First-principles data

Q: What does SevenNet-l3i5 (machine-learned potential) give for ordered PtS1.5Te0.5 (space group P-1, #2) (P = 1 GPa) (remark: doubtful: it relaxed to a cell whose proportions differ from the given one's by over 8%)?
A: The volume is 21.7 Å³ per atom.

Task: estimate the r²SCAN+rVV10 result for ordered Na0.5Li0.5AgCl2 (space group Pmn2_1, #31).
Answer: volume 20.2 Å³ per atom

Q: What does HSE06 hybrid DFT give for chalcopyrite CdSnAs2 (space group I-42d) (+2% uniaxial strain along [110])?
A: The volume is 28.5 Å³ per atom.

Q: What does r2SCAN meta-GGA give for a chemically disordered alloy of Sc(NixPd1−x)2Sn (x = 0.25) (space group Fm-3m, #225)?
A: The volume is 16.9 Å³ per atom.

Q: What does r2SCAN meta-GGA give for ordered ZnS0.5Se0.25Te0.25 (space group I-4, #82)?
A: The volume is 22.4 Å³ per atom.

Task: estimate the r²SCAN+rVV10 result for Sn3InSe4 (space group P4/mmm, #123).
Answer: volume 26.3 Å³ per atom

Q: What does r2SCAN meta-GGA give for ZnAl2SiN4 (space group P-42m)?
A: The volume is 10.3 Å³ per atom.

As measured, unstrained C8H20Cu2I2N4S4 (P-1) has a volume of 12.75 Å³/atom (296 K, diffraction).
Task: estimate the PET-OMAD-S+D3(BJ) (machine-learned potential) result for C8H20Cu2I2N4S4 (space group P-1, #2) (biaxially strained by +1.5% in the (010) plane).
Answer: volume 11.3 Å³ per atom

Task: estimate the DFT (PBEsol) result for CuZrSi (space group P-6m2, #187).
Answer: volume 15.5 Å³ per atom

Q: What does rSCAN give for LiN3 (lithium azide) (space group C2/m, #12)?
A: The volume is 10.5 Å³ per atom.

Task: estimate the HSE06 hybrid DFT result for Zr2HfBa3As6 (space group C2/m, #12).
Answer: volume 26.7 Å³ per atom

Q: What does r2SCAN meta-GGA give for PdHf6Ge2 (space group P-62m, #189)?
A: The volume is 19.6 Å³ per atom.